With r2SCAN, we obtain for HfMnAl [#38] a largest atomic moment of 3.19 μB, a magnetisation of 0.24 T, a size of the spin polarisation at Fermi level of 2 % and a lead of parallel spins over the best other order of -17 meV per magnetic atom.
With r2SCAN, we obtain for Mo2AsSb [#187] an elastic Debye temperature of 415.9 K.
With r2SCAN+rVV10, we obtain for Ca2GaSi3 [P3m1] a magnetic moment of 0.0 μB/atom.
With PBEsol, we obtain for Sc2Si [#194] a resistivity times mean free path, ρλ (along c) of 5.608 10⁻¹⁶ Ω m².
Calculations on YZr5C2N [#156] with rev-vdW-DF2 yield a density of 6.20 g/cm³, an energy above competing phases of 67 meV/atom and a states at Fermi level of 0.53 per eV per atom.
Calculations on substitutional Fe on the Ru site in marcasite-type ruthenium diantimonide (25% Fe doping, -2.4% biaxial strain in the (001) plane) with PBE yield a lattice constant a of 5.874 Å, a lattice constant b of 6.581 Å, a lattice constant c of 3.244 Å, a mean distance from the doped site to its 6 nearest neighbours of 2.576 Å and a change in volume per atom of -0.844 %.
Calculations on NaLaZr2O6 [#123] with HSE06+D3(BJ)-ATM yield a calculated smallest direct gap of 4.883 eV.
Calculations on calcite-type ferric borate with a learned potential, quasi-harmonic to first order, on a structure that the potential relaxed and DFT didn't yield a mean linear thermal expansion at 300 K by a learned potential of 5.5 10⁻⁶/K, a mean linear thermal expansion from 300 to 1000 K by a learned potential of 7.0 10⁻⁶/K, a mean Grüneisen parameter at 300 K by a learned potential of 1.09, a thermal pressure coefficient at 300 K by a learned potential of 3.13 MPa/K, a thermal expansion along a at 300 K by a learned potential of 2.8 10⁻⁶/K and a thermal expansion along b at 300 K by a learned potential of 2.8 10⁻⁶/K. As measured, it has a linear thermal expansion coefficient of 8 10⁻⁶/K (powder, 295 to 903 K, high-temperature X-ray diffraction).
Calculations on Sr2NiTaO6 [#15] with r2SCAN+U yield a density of 7.02 g/cm³ and an energy above competing phases of 28 meV/atom.
Calculations on LiAu3Al4Ge [#44] with PBEsol yield a density of 7.91 g/cm³ and a states at Fermi level of 0.35 per eV per atom.
With r2SCAN+rVV10, we obtain for antiperovskite Na3OI a magnetic moment of 0.0 μB/atom.
With r2SCAN, we obtain for KBa3Ag4O8 [#139] a mass that the first step gives off as O2 of 1.6 %.
With r2SCAN, we obtain for Be-doped GaAs (10^19.5 cm⁻³) grown at 900 °C with an anion share of 0.4 a log10 of the holes per cm³ of 19.50, a log10 of the compensating charge per cm³ of 12.8 and a supersaturation of -0.568 eV.
Calculations on pyrite-type nickel diselenide [#205] with PBE yield a density of 6.88 g/cm³, an energy above competing phases of 42 meV/atom, a cohesive energy of 3.56 eV/atom and a states at Fermi level of 0.61 per eV per atom. Measurements on NiSe2 (Pa-3) find a density of 6.72 g/cm³ (pyrite, powder, 298 K, pycnometry).
Calculations on Ca2MgN2 [#139] with r2SCAN yield a density of 2.60 g/cm³, a cohesive energy of 3.89 eV/atom and a states at Fermi level of 0.013 per eV per atom.
Calculations on TaSF3 [#71] with r2SCAN+rVV10 yield a lowest optical vibration of -242 cm⁻¹ and a highest vibration at Γ, with the longitudinal shift of 692 cm⁻¹.
Calculations on ZrRu [#221] (constrained to the TiRu lattice) with PBEsol yield a density of states within about 0.2 eV of the Fermi level of 0.291 states/eV per atom and a mean Fermi velocity of 8.931 10⁵ m/s.
With HSE06, we obtain for beryllium carbonate [#40] a calculated least direct gap of 8.06 eV and a density of 2.21 g/cm³.
With r2SCAN, we obtain for Zr5Rh3 [#193] a magnetic moment of 0.0 μB/atom.
Calculations on hcp zinc metal [#194] with PBE yield a density of states within about 0.2 eV of the Fermi level of 0.184 states/eV per atom and a mean Fermi velocity of 15.03 10⁵ m/s.
Calculations on rock-salt sodium fluoride [#225] (under biaxial strain of -0.5% in the (001) plane) with HSE06@PBE yield a calculated band gap of 8.5 eV. Experiment gives unstrained NaF (Fm-3m) a band gap of 11.5 eV.
With HSE06, we obtain for BaAsS3 [#14] a calculated band gap of 3.3 eV.
With r2SCAN, we obtain for mercuric molybdate [#31] a calculated least direct gap of 3.72 eV.
Calculations on NH4SnI5 [#111] (start: HSE06) with G0W0@HSE06 yield a least direct gap by G0W0 from HSE06 of 2.79 eV and an excess of the least direct gap over the band gap by G0W0 from HSE06 of 0.12 eV.
With GW (G0W0@r2SCAN), we obtain for LiBiTe2 [#166] (start: r²SCAN) a calculated band gap of 1.6 eV.
Calculations on K2Cu9S6 [#25] with r2SCAN yield a calculated band gap of 0.0 eV.
Calculations on zinc-blende GaAs [F-43m] (+3% biaxial strain in the (001) plane) with PBEsol yield a transverse speed of sound in a polycrystal of 2.818 km/s and an elastic Debye temperature of 324.5 K. Measurements on unstrained GaAs (F-43m) find a transverse speed of sound of 3.35 km/s (300 K) and a Debye temperature of 362 K (273.2 K, calorimetric).
With PBE, we obtain for ZrHfO4 [#119] (under biaxial strain of +3% in the (001) plane) a mean electronic relative permittivity of 4.249, a long-wavelength refractive index (mean over directions) of 2.061 and a birefringence (extraordinary less ordinary index) of -0.027.
With GW (G0W0@PBE), we obtain for ZnO [F-43m] (+1.5% biaxial strain in the (001) plane) a calculated band gap of 1.7 eV. As measured, unstrained ZnO (zinc blende, F-43m) has a band gap of 3.27 eV.
Calculations on RuB2S3 [P6322] with r2SCAN yield a density of 4.53 g/cm³, a cohesive energy of 4.92 eV/atom and a states at Fermi level of 0.106 per eV per atom.
With MACE-MPA-0+D3(BJ) (machine-learned potential), we obtain for rock-salt calcium monoselenide (under uniaxial strain of +0.75% in the [001] direction) a volume of 26 Å³/atom.
With r2SCAN, we obtain for VCoB3 [Cmcm] a volume of 8 Å³/atom. Experimentally, it has a volume of 7.95 Å³/atom (diffraction).